tetragonal Al2CoIr2MoTi2 [P-4m2, #115] | PBEsol+DMFT | linear specific heat coefficient γ 22.496 mJ/(mol K²)
trigonal Pb2AuNi [P-3m1, #164] | PBEsol+DMFT | linear specific heat coefficient γ 6.680 mJ/(mol K²)
AgCu2GaS4 [Pmn21], -2% uniaxial strain along [001] | PBEsol+DMFT | linear specific heat coefficient γ 16.408 mJ/(mol K²)
CdZr2Mo [P4/mmm] | PBEsol+DMFT | linear specific heat coefficient γ 8.192 mJ/(mol K²)
orthorhombic CuMnSc2Si4 [Amm2, #38], +1.2% (001) biaxial strain | PBEsol+DMFT | linear specific heat coefficient γ 13.056 mJ/(mol K²)
orthorhombic In2Rh3Mg [Cmmm, #65], (010) surface, d_slab = 6.7 Å | PBEsol+DMFT | linear specific heat coefficient γ 6.624 mJ/(mol K²)
orthorhombic Al6Rh3Co2Pt [Cmmm, #65] | PBEsol+DMFT | linear specific heat coefficient γ 25.28 mJ/(mol K²)
VW3S4Te4 [Pm] | PBEsol+DMFT | linear specific heat coefficient γ 12.78 mJ/(mol K²)
tetragonal AuNb2Ta3 [P4/mmm, #123] | PBEsol+DMFT | linear specific heat coefficient γ 12.960 mJ/(mol K²)
cubic Ga4Mn [Im-3m, #229], +2% (001) biaxial strain | PBEsol+DMFT | linear specific heat coefficient γ 20.090 mJ/(mol K²) [experiment: Ga4Mn (Im-3m): Sommerfeld coefficient 9.15 mJ/(mol K²) (at low temperatures, by relaxation calorimetry, on several crystals glued together)]
tetragonal PtNi4Pd4 [I4/mmm, #139] | PBEsol+DMFT | linear specific heat coefficient γ 113.85 mJ/(mol K²)
infinite-layer CuCaO2, -0.8% (110) biaxial strain | PBEsol+DMFT | linear specific heat coefficient γ 3.796 mJ/(mol K²)
orthorhombic Ni2PdCo3 [Amm2, #38] | PBEsol+DMFT | linear specific heat coefficient γ 165.00 mJ/(mol K²)
orthorhombic Al4Ru6MoCr [Amm2, #38] | PBEsol+DMFT | linear specific heat coefficient γ 52.82 mJ/(mol K²)
tetragonal AuMoZr2 [P4/mmm, #123] | PBEsol+DMFT | linear specific heat coefficient γ 8.044 mJ/(mol K²)
CdI2-type NiTe2 | PBEsol+DMFT | linear specific heat coefficient γ 4.398 mJ/(mol K²) [experiment: Sommerfeld coefficient 4.59 mJ/(mol K²) (from the low-temperature heat capacity, on a single crystal)]